In the gas phase, copper has a first electron affinity of 1.24 eV as a free atom.

The element yttrium has a first electron affinity of 0.31 eV.

The element vanadium has a first electron affinity of 0.53 eV.

What is the first electron affinity of zinc? It is zero or negative, since the atom doesn't bind an extra electron.